rhombohedral Mo2MnO7 (R-3) was studied in a learned potential, quasi-harmonic to first order, at constant pressure, on a structure that the potential relaxed and DFT didn't, where its heat capacity at constant pressure at 300 K by a learned potential equals 187 J/(mol K). Within PET-OMAD-S (machine-learned potential), PdTe2 (P-3m1) is found to have a lowest zone-center optical phonon frequency (negative if imaginary) of 70.79 cm⁻¹, a mean coefficient of linear thermal expansion at T = 300 K of 13.16 10⁻⁶/K, an average Grüneisen parameter at 300 K of 1.744, a molar heat capacity at constant pressure and 300 K of 74.16 J/(mol K) and an entropy at 298.15 K of 125.43 J/(mol K). In the lab, it shows a linear thermal expansion coefficient of 30 10⁻⁶/K (Cd(OH)2 (C6) type, along c, 293 to 557 K, high-temperature X-ray diffraction), a heat capacity of 18.31 cal/(mol K) (298 K) and a standard entropy of 30.25 cal/(mol K) (298 K). Within r2SCAN+U, harmonic, monoclinic Al2VO8P (C2) is found to have a ratio of upper to lower edge of the lowest phonon band gap (r2SCAN+U, 1 if no gap) of 1.09, a r2SCAN+U ZPE of 93.1 meV per atom and a vibrational entropy at 298 K (r2SCAN+U) of 210 J/(mol K). rhombohedral MoV2B6 (R-3m) was studied in PET-OMAD-S (machine-learned potential), where its mean coefficient of linear thermal expansion at T = 300 K equals 4.650 10⁻⁶/K, its average Grüneisen parameter at 300 K equals 1.093, its molar heat capacity at constant pressure and 300 K equals 143.64 J/(mol K) and its entropy at 298.15 K equals 117.00 J/(mol K). RhCd (Pm-3m) was studied in PBEsol, quasi-harmonic to first order, at constant pressure, where its isobaric heat capacity Cp at 300 K (PBEsol) equals 50.2 J/(mol K). Within a learned potential, harmonic, at constant volume, on a structure that the potential relaxed and DFT didn't, monoclinic MnLiGeF7 (P2) is found to have a constant-volume heat capacity CV at 298 K (MLIP, harmonic approximation) of 200 J/(mol K). NaI (Fm-3m) was studied in PET-OMAD-S (machine-learned potential), where its mean coefficient of linear thermal expansion at T = 300 K equals 44.43 10⁻⁶/K, its average Grüneisen parameter at 300 K equals 1.692, its molar heat capacity at constant pressure and 300 K equals 52.32 J/(mol K) and its entropy at 298.15 K equals 99.28 J/(mol K). In experiments on it, the linear thermal expansion coefficient is 45 10⁻⁶/K (300 K), the Grüneisen parameter is 1.59 (298.15 K, thermodynamic), the heat capacity is 52.1 J/(mol K) (298 K) and the standard entropy is 98.53 J/(mol K) (298 K). tetragonal SrK2P4O12 (I-4) was studied in PBEsol, quasi-harmonic to first order, at constant pressure, with the electrons' part, if any, where its isobaric heat capacity Cp at 300 K (PBEsol) equals 331 J/(mol K). trigonal AuCu2Y3 (P-3m1) was studied in DFT (PBEsol), where its mean coefficient of linear thermal expansion at T = 300 K equals 12.31 10⁻⁶/K, its average Grüneisen parameter at 300 K equals 1.572, its molar heat capacity at constant pressure and 300 K equals 151.56 J/(mol K) and its entropy at 298.15 K equals 275.76 J/(mol K). Within PBEsol, harmonic, alpha-lithium gallate (LiGaO2) is found to have a ratio of upper to lower edge frequency of the lowest phonon band gap (PBEsol, 1 if no gap) of 1, a phonon zero-point energy (ZPE) with the PBEsol functional of 66.4 meV per atom, a S_vib (298 K, PBEsol) of 67.2 J/(mol K) and a harmonic Cv(298 K) from PBEsol of 77.2 J/(mol K). Within r2SCAN, harmonic, at constant volume, cubic InCa2Li (Fm-3m) is found to have an isochoric heat capacity at 298 K from r2SCAN harmonic lattice dynamics of 95.2 J/(mol K). Within a learned potential, harmonic, on a structure that the potential relaxed and DFT didn't, MgPd2Be (P4/mmm) (element: Pd) is found to have an upper-to-lower edge frequency ratio of the lowest phonon band gap (machine-learning potential, 1 if no gap) of 1, a MLIP zero-point energy E_ZPE of 42.0 meV per atom, a vibrational entropy at 298 K by a learned potential of 110.0 J/(mol K), an average vibrational frequency of Pd from a machine-learning potential of 138 cm⁻¹ and a single-axis rms vibrational amplitude of palladium at 298 K with a machine learning interatomic potential of 0.075 angstrom. GaAlSb2 (P-4m2) was studied in DFT (PBEsol), where its lowest zone-center optical phonon frequency (negative if imaginary) equals 56.22 cm⁻¹, its mean coefficient of linear thermal expansion at T = 300 K equals 5.076 10⁻⁶/K, its average Grüneisen parameter at 300 K equals 0.602, its molar heat capacity at constant pressure and 300 K equals 93.40 J/(mol K) and its entropy at 298.15 K equals 144.36 J/(mol K). BaMg2Si2 (I4/mmm) was studied in DFT (PBEsol), where its lowest zone-center optical phonon frequency (negative if imaginary) equals 111.2 cm⁻¹, its mean coefficient of linear thermal expansion at T = 300 K equals 14.54 10⁻⁶/K, its average Grüneisen parameter at 300 K equals 1.398, its molar heat capacity at constant pressure and 300 K equals 118.15 J/(mol K) and its entropy at 298.15 K equals 153.50 J/(mol K). Na3As-type sodium antimonide (Na3Sb) was studied in DFT (PBEsol), where its mean coefficient of linear thermal expansion at T = 300 K equals 26.70 10⁻⁶/K, its in-plane (⊥ c) coefficient of linear thermal expansion at 300 K equals 31.47 10⁻⁶/K, its c-axis coefficient of thermal expansion (CTE) at 300 K equals 17.14 10⁻⁶/K, its average Grüneisen parameter at 300 K equals 1.175, its molar heat capacity at constant pressure and 300 K equals 99.44 J/(mol K) and its entropy at 298.15 K equals 170.92 J/(mol K). When it is measured, the standard entropy is 176.2 J/(mol K) (298 K). Within r2SCAN, harmonic, at constant volume, orthorhombic Pd2BaSi (Pmmn) is found to have an isochoric heat capacity at 298 K from r2SCAN harmonic lattice dynamics of 94.8 J/(mol K).